Simulation summary

| crystal | space group | method | remark | bulk modulus K [GPa] | lab value |
|---|---|---|---|---|---|
| ReO3-type molybdic anhydride | #221 | r2SCAN | - | 232 | - |
| nickel(II) metaphosphate (NiP2O6) | #15 | r²SCAN+U | - | 77 | - |
| Ca2Ni5Ga4 | #69 | r2SCAN | - | 100 | - |
| Li2GeTe3 | Imm2 | PET-OMat-S (machine-learned potential) | doubtful: the cell is unstable against strain in DFT | 22 | - |
| chromium dinitride (CrN2) | #194 | PBEsol | - | 353 | bulk modulus = 286 GPa (in situ high-pressure X-ray diffraction) |
| RbSbTe2 | R3m | vdW-DF2 | - | 24 | - |
| Ta6W3Re | #11 | r2SCAN | - | 253 | - |
| C26H46O4 | #2 | r²SCAN+rVV10 | - | 14 | - |